Computed values

formula  symmetry  case  expt.  method  result
NbSn2  Fddd  -  -  DFT-r2SCAN  isochoric heat capacity (50 K) 31.2 J/(mol K); isochoric heat capacity (100 K) 55.5 J/(mol K); isochoric heat capacity (200 K) 68.7 J/(mol K); isochoric heat capacity (298 K) 72.0 J/(mol K); isochoric heat capacity (600 K) 74.1 J/(mol K); isochoric heat capacity (1000 K) 74.7 J/(mol K)
NbB  I41/amd, tetragonal  at 10 GPa  NbB (Cmcm) at ambient pressure: Sommerfeld coefficient 1.39 mJ/(mol K²) (roughly)  PBEsol+DMFT  electronic heat capacity coefficient γ 1.346 mJ/(mol K²)
ScTa6Ge  Cmcm  -  -  PET-MAD, harmonic, at constant volume, on a structure that the potential relaxed and DFT didn't  harmonic heat capacity at 298 K by a learned potential 192.8 J/(mol K)
Ca2YHfP4  P2/m  -  -  DFT-r2SCAN  energy above hull 85 meV/atom; cohesive energy 4.96 eV/atom; states at Fermi level 0.33 per eV per atom; unenhanced Sommerfeld coefficient 6.32 mJ/(mol K²); density 4.37 g/cm³; formation energy with spin-orbit coupling -1.430 eV/atom
Nb12RuIn3  Pmmm  -  -  DFT-r2SCAN  energy above hull 13 meV/atom; cohesive energy 5.78 eV/atom; states at Fermi level 0.85 per eV per atom; unenhanced Sommerfeld coefficient 32.0 mJ/(mol K²); density 8.88 g/cm³
Ca2CuAu4Ga3  P-4m2, tetragonal  -  -  DFT-r2SCAN  energy above hull 39 meV/atom; cohesive energy 3.57 eV/atom; states at Fermi level 0.41 per eV per atom; unenhanced Sommerfeld coefficient 9.8 mJ/(mol K²); density 9.48 g/cm³; formation energy with spin-orbit coupling -0.558 eV/atom
Pd2TeSe3  C2/m, monoclinic  -  -  r2SCAN+rVV10  energy above hull 8 meV/atom; cohesive energy 3.57 eV/atom; states at Fermi level 0.40 per eV per atom; unenhanced Sommerfeld coefficient 5.64 mJ/(mol K²); density 7.61 g/cm³; formation energy with spin-orbit coupling -0.321 eV/atom
SnAs  P63/mmc  -  -  DFT-PBEsol  entropy at 298.15 K 85.78 J/(mol K)